tetragonal BaHfS3 [P4/mbm, tetragonal] by DFT-r2SCAN → ΔE(VB1–VB2) 0.00 eV
tetragonal Ti2Ni2IrPtAl2 [P-4m2, tetragonal] by DFT-r2SCAN → D(EF) with spin-orbit interaction 0.68 per eV per atom, spin-orbit-corrected cohesive energy E_coh 5.49 eV atom⁻¹
AlRuO4 [P21/c] by DFT-r2SCAN → enthalpy of formation -1.98 eV atom⁻¹
trigonal Mg2ZnSb2 [P3m1, trigonal] by DFT-r2SCAN → me* 0.17 m0
monoclinic LaZnFeTiO6 [Pc, monoclinic] by r²SCAN+U → me* 11.00 m0
tetragonal Zr2PtIr3Si4 [P-4m2, tetragonal] by DFT-PBEsol (remark: without LO-TO splitting) → maximum zone-center phonon frequency (no LO-TO splitting) 508 1/cm
tetragonal TiPdPtCu [I-4m2, tetragonal] by DFT-r2SCAN → N(EF) 0.43 per eV per atom
Ca2IrZnO6 [C2/m] by DFT-HSE06 → largest atomic spin magnetic moment 1.679 Bohr magnetons
Y6Rh2O [P21/c] by DFT-r2SCAN → plasma energy 1.58 eV, RMS Fermi velocity 1.81 ×10⁵ m/s, resistivity–mean free path product (ρλ) 38.8 ×10⁻¹⁶ Ω m², lowest plasma frequency ωp 1.38 eV, highest plasma frequency ωp in any direction 1.71 eV, product of bulk resistivity and mean free path (ρ0λ) along the optimal axis 34.4 ×10⁻¹⁶ Ω m²
rock-salt BaO [Fm-3m, cubic] by PBEsol, with HSE06's band energies → μ_amb 17.7 cm²/(V s)
Rb2CrCl5·H2O [Pnma] by DFT-HSE06 → calculated band-gap energy 4.24 eV
half-Heusler HfRhBi by DFT-r2SCAN → electron Fröhlich coupling constant 0.131, electron polaron binding energy Ep 3.4 meV, electron polaron effective mass 0.17 m0, hole polaron coupling constant (Froehlich alpha) 0.215, hole polaron binding energy 5.6 meV, hole effective mass including the polaron correction 0.47 m0
monoclinic ordered Ta0.5Nb0.5Sb2 [Cm, monoclinic] by DFT-r2SCAN → second-order elastic constant C11 250 GPa, second-order elastic constant C12 56.0 GPa, second-order elastic constant C13 45.0 GPa, second-order elastic constant C22 165 GPa, second-order elastic constant C23 67.6 GPa, second-order elastic constant C33 208 GPa
DyAl2 [Fd-3m] by DFT-r2SCAN → smallest aluminum–aluminum separation d_min 2.77 angstrom, closest Dy–Al contact distance 3.25 angstrom
monoclinic ordered ZnS0.25Se0.75 [Cm, monoclinic], under biaxial strain of -1% in the (001) plane by PET-OMAD-S (machine-learned potential) → V/N 21.3 Å^3/atom
monoclinic GaB3NP3 [Pm, monoclinic] by DFT-HSE06 (remark: doubtful: it includes the strain energy of another functional's geometry) → enthalpy of formation -0.08 eV atom⁻¹
amorphous Zr83Si17 oxide by r²SCAN+rVV10 (remark: a learned potential made the glass) → harmonic vibrational heat capacity per unit mass at 100 K 0.185 kJ/(kg K), harmonic vibrational heat capacity per unit mass at 150 K 0.292 kJ/(kg K), harmonic vibrational heat capacity per unit mass at 200 K 0.376 kJ/(kg K), harmonic vibrational heat capacity per unit mass at 250 K 0.438 kJ/(kg K), harmonic vibrational heat capacity per unit mass at 300 K 0.485 kJ/(kg K), harmonic vibrational heat capacity per unit mass at 400 K 0.546 kJ/(kg K)
monolayer InSe on TaS2 by r²SCAN+rVV10 → unrelaxed separation energy per unit area 0.250 J/m^2, height of the monolayer above the substrate surface 3.32 angstrom, contact work function 6.14 eV, vacuum-level shift ΔE_vac upon sheet adsorption -0.301 eV
orthorhombic VO2 [Pnma, orthorhombic] by r²SCAN+U → V 3d orbital occupancy per atom 2.9, centre of gravity of the occupied V 3d states with respect to the top of the valence band -3.52 eV, O 2p orbital occupancy per atom 4.8, centre of gravity of the occupied O 2p states with respect to the top of the valence band -3.89 eV
orthorhombic KLi2As(001) surface [Pmmn, orthorhombic] by DFT-r2SCAN → surface ionization energy 1.99 eV
monoclinic CuAlTe2 [Pm, monoclinic] by r²SCAN with spin–orbit coupling (remark: The undoped crystal's own electrons and holes change the coefficient by 10 μV/K or more up to 10¹⁸ per cm³ at 900 K, and the second set's often at heavier doping and lower temperature too. Those values hang on the gap, and on giving electrons and holes the same relaxation time. r2SCAN usually makes a gap too narrow. HSE06 gives these bands a gap of 1.30 eV) → S (undoped, τ ∝ 1/DOS, 600 K) 111 μV/K, S (undoped, τ ∝ 1/DOS, 900 K) -26 μV/K
monoclinic YAg3Sc2S6 [C2/m, monoclinic] by r²SCAN shifted to the HSE06 gap → direct absorption onset at α = 1 μm⁻¹ 3.13 eV, calculated offset of the absorption onset above the band gap 0.46 eV, direct absorption onset at α = 10 μm⁻¹ 3.30 eV, absorption coefficient at 589 nm from direct transitions 0.00 per μm, theoretical maximum power conversion efficiency of a 0.5 μm thick solar cell from direct absorption 3.3 %
monoclinic FeNi2 [C2/m, monoclinic] by DFT-r2SCAN → net magnetic moment μ 1.45 Bohr magnetons per atom [expt.: FeNi2 (alloy, Fm-3m): saturation moment per atom = 1.444 μB (2 K, SQUID)]
monoclinic BaMg2Si2O7 [C2/c, monoclinic] by DFT-r2SCAN → Ba 5p orbital occupancy per atom 5.9, centre of gravity of the occupied Ba 5p states with respect to the top of the valence band -10.00 eV, Si 3p orbital occupancy per atom 0.9, centre of gravity of the occupied Si 3p states with respect to the top of the valence band -3.57 eV, O 2p orbital occupancy per atom 5.3, centre of gravity of the occupied O 2p states with respect to the top of the valence band -2.00 eV